Calculated properties

At the r2SCAN+U and HSE06 level, Zn2Fe3VO8 (C2/m) shows a frequency of the strongest IR mode of 354 cm⁻¹, a band strength A of the most intense IR absorption of 1632 km/mol, a total integrated IR intensity of 11048 km/mol and a maximum polar-mode LO frequency ωLO of 668 cm⁻¹.
According to r2SCAN, tetragonal C1 Ga2 La1 Ru2 (P4/mmm) (remark: metallic, and in good metals electrons carry most of the heat) has a bulk modulus divided by modulus of rigidity of 1.63, a longitudinal speed of sound of 5.83 km/s, a transverse elastic wave velocity vt of 3.39 km/s, a Debye velocity of 3.76 km/s, a Debye temp. of 443 K and a κph,min of 1.1 W/m·K.
At the HISS level, tetragonal Fe1 Mn4 Ni4 Pt1 (P4mm) (+0.8% (001) biaxial strain) shows a cell volume per atom of 13 Å3/atom.
According to r2SCAN+rVV10, monoclinic Na2 Pa2 Se6 U1 (C2/m) has an energy above the hull (EAH) of 68 meV per atom, a cohesive energy Ec of 5.00 eV atom⁻¹, a theoretical density of 6.62 g/cm^3 and a ΔEf with SOC of -1.524 eV atom⁻¹.
According to r2SCAN, monoclinic Li2 Se4 Sn1 U1 (P2/m) has an electron DOS mass mde of 3.5 m_e, a CB effective density of states at 300 K of 1.6e+20 cm^-3, a CB1–CB2 separation within the CBM spin channel of 0.17 eV, a spin splitting between the conduction band edges of 0.89 eV, a hole mass of 0.77 m_e and a valence-band density-of-states effective mass of 1.7 m_e.
At the r2SCAN with spin–orbit coupling level, electrons in BaCaMgP2 (Cmc21) shows a thermoelectric power at 300 K and a carrier density of 1e+18 cm⁻³ of -402 μV K⁻¹, a thermoelectric power at 300 K and a carrier density of 1e+19 cm⁻³ of -212 μV K⁻¹, a thermoelectric power at 300 K and a carrier density of 1e+20 cm⁻³ of -70 μV K⁻¹ and a thermoelectric power at 300 K and a carrier density of 1e+21 cm⁻³ of -32 μV K⁻¹.
At the revPBE+D3 level, claudetite I (As2O3) shows a lattice constant a of 4.527 Å, a b of 12.749 Å, a unit-cell edge length c of 6.734 Å and a beta of 127.60 °. In the lab, it shows a = 4.546, b = 13.001 Å (X-ray diffraction, on the paper's own axes).
According to r2SCAN, YbSnF6 (R-3) has an EFG Vzz (Sn) of -0.21 ×10²¹ V/m², a tin electric field gradient (EFG) asymmetry parameter of 0.03, an EFG Vzz (F) of 11.6 ×10²¹ V/m² and a fluorine electric field gradient (EFG) asymmetry parameter of 0.04.
At the r2SCAN level, trigonal Ir3 Si2 (P-3m1) shows a one-dimensional rms displacement of Ir atoms at 298 K of 0.056 Å and a one-dimensional rms displacement of Si atoms at 298 K of 0.064 Å.
According to r2SCAN+rVV10, triclinic C8H14O4 (P1) has an energy above the hull (EAH) of 111 meV per atom, a cohesive energy Ec of 4.52 eV atom⁻¹ and a theoretical density of 1.40 g/cm^3.
At the r2SCAN level, tetragonal Au4 Ca2 Sn1 Zn3 (P-4m2) shows a real part of the dielectric function at 633 nm of -15 and an ε2 at 633 nm of 17.
According to r2SCAN, hexagonal La3 Pt1 Rh2 Sn3 (P-62m) has an imaginary part of the dielectric constant due to interband transitions at 3 eV of 16 and an imaginary part of the dielectric constant due to interband transitions at 5 eV of 10.